CsNaSe (P4/nmm, No. 129)
functional: HSE06 hybrid DFT
calculated energy gap: 3.00 eV

ZrSiC$_2$ (P3m1, No. 156), -3% (0001) biaxial strain
functional: r2SCAN meta-GGA
E$_{strained}$ − E$_{unstrained}$: 20.00 meV atom⁻¹
average in-plane normal stress (+ tensile, − compressive): -8.355 GPa

NaHoO$_2$ (R3m, No. 160)
functional: r2SCAN meta-GGA
calculated density: 6.53 g/cc
energy above the convex hull of competing phases: 88 meV atom⁻¹

wurtzite BP (P63mc), at 2 GPa
functional: GFN1-xTB (tight binding)
calculated lowest direct bandgap: 2.614 eV
experiment: BP (F-43m): smallest direct gap 4.25 eV (film, photo- and electroreflectance)

YAB (YAl$_3$(BO$_3$)$_4$)
functional: DD-r2SCANH with spin-orbit coupling
calculated energy gap: 9.32 eV
experiment: optical gap 7.29 eV (vacuum-ultraviolet transmission cutoff)

MgZn2-type ZrTc$_2$
functional: r2SCAN meta-GGA
cell volume per atom: 17.0 Å^3/atom
experiment: volume 17.01 Å³/atom (diffraction)

FeTiMoSe$_4$ (Cm, No. 8)
functional: r2SCAN meta-GGA
remark: the magnetic order is undecided
maximum local magnetic moment: 3.21 μB
saturation magnetisation μ_0M_s: 0.00 T
unsigned degree of spin polarisation at E$_F$: 0.0 %

CuNiSn$_8$ (C222, No. 21)
functional: DFT (PBE)
cell volume per atom: 24.3 Å^3/atom

PtSe$_2$, 2D form, bilayer, parallel stacking, Se above subsurface Se
functional: PBE+D3(BJ)
calculated lowest direct bandgap: 0.804 eV

omega-phase Ti
functional: r2SCAN meta-GGA
ab-plane electron-phonon resistivity at 300 K: 58.26 μΩ cm
phonon contribution to the c-axis resistivity at 300 K: 54.91 μΩ cm
electron-phonon coupling parameter: 0.367
electronic mean free path at T = 300 K: 3.809 nm
experiment: Ti (P63/mmc): resistivity 45.35 μΩ cm (single crystal, in the basal plane, 273 K), resistivity 48 μΩ cm (single crystal, along c, 273 K); Ti (hcp, P63/mmc): electron–phonon coupling constant 0.38

Mg2GeSe4 (Pnma)
functional: r2SCAN meta-GGA
cell volume per atom: 24.0 Å^3/atom

bcc Na, +1% (110) biaxial strain
functional: DFT (PBEsol)
electron-phonon coupling parameter: 0.188
electronic mean free path at T = 300 K: 37.53 nm
experiment: unstrained Na (Im-3m): electron–phonon coupling constant 0.16 (recommended thermodynamic lambda)